Simulation summary

compound, space group, case, expt., theory, result
α-tellurium(I) iodide, -, -, -, r²SCAN+rVV10, largest principal effective mass of holes 25.54 m₀; energy separation to the next band at the valence band maximum 0.36 eV; minimum energy separation to the next conduction band for states near the CBM 0.21 eV; smallest energy separation to the next band among states near the valence band maximum 0.09 eV
LaNiO2, "P4/mmm, No. 123", "double counting: fixed, kelvin: 600", -, "PBEsol+DMFT at 600 K with a fixed double counting, paramagnetic", PM-state E_gap (DMFT) 0.0 eV; largest persistent on-site moment along one axis in the paramagnetic DMFT solution 0.8 μ_B; max. local √⟨m_z²⟩ (DMFT) 1.15 μ_B
YSc4Rh, "Cmcm, No. 63", -, -, GGA-PBE, theoretical density 4.36 g/cm3; energy above the convex hull of competing phases 50 meV/atom; cohesion energy 4.71 eV atom⁻¹; density of states at the Fermi energy 1.39 per eV per atom
t-zirconium(IV) oxide, -, +2% [110] uniaxial strain, "ZrO2 (tetragonal, P42/nmc): smallest direct gap 5.87 eV (film, nanostructure, 5 nm layers in Al2O3 nanolaminate, Al2O3 absorption subtracted, optical transmission and reflection)", GW (G0W0 from PBE), calculated minimum direct band gap 5.437 eV
ordered Na0.5Li0.5BeN, "I4/mcm, No. 140", -, -, HSE06 hybrid DFT, V/N 9.7 Å³ per atom
SrLaCrO4, "I4mm, No. 107", -, "SrLaCrO4 (tetragonal K2NiF4-type layered perovskite, I4/mmm): ordered moment 2.25 μB (single crystal, for Cr, 4 K, single-crystal neutron diffraction)", r²SCAN+U, maximum atomic magnetic moment μ_max 2.33 μ_B; magnetization 0.00 T; FM stabilisation energy against the most favourable competing order -86 meV per magnetic atom
Sr2AgSb, "Fm-3m, No. 225", -, -, r²SCAN+rVV10, theoretical density 5.48 g/cm3; energy above the convex hull of competing phases 85 meV/atom; cohesion energy 3.26 eV atom⁻¹
Cs2InCl5, "Pnma, No. 62", -, -, r²SCAN+rVV10, formation energy -2.00 eV atom⁻¹
nickel monosilicide, "Pmmn, No. 59", -, NiSi (Pnma): density 5.927 g/cm³ (X-ray), r2SCAN meta-GGA, theoretical density 6.37 g/cm3; energy above the convex hull of competing phases 61 meV/atom; cohesion energy 5.07 eV atom⁻¹; density of states at the Fermi energy 0.25 per eV per atom
rock-salt scandium monoantimonide, "Fm-3m, No. 225", at 6 gigapascals, "ScSb (NaCl type, Fm-3m) at ambient pressure: a = 5.859 Å", GGA-PBEsol, length of lattice vector a 5.666 Å; theoretical density 6.087 g/cm3; mean nearest-neighbour distance 2.833 Å; shortest Sc–neighbor distance in the first coordination shell 2.833 Å; maximum distance from Sc to its first-shell neighbors 2.833 Å; volumetric strain -6.949 %
1T-HfTe2, P-3m1, -, -, r²SCAN+rVV10, V/N 30.9 Å³ per atom
Cd2Fe3O8, "C2, No. 5", -, -, r2SCAN meta-GGA, maximum atomic magnetic moment μ_max 3.72 μ_B; magnetization 0.00 T; FM stabilisation energy against the most favourable competing order -72 meV per magnetic atom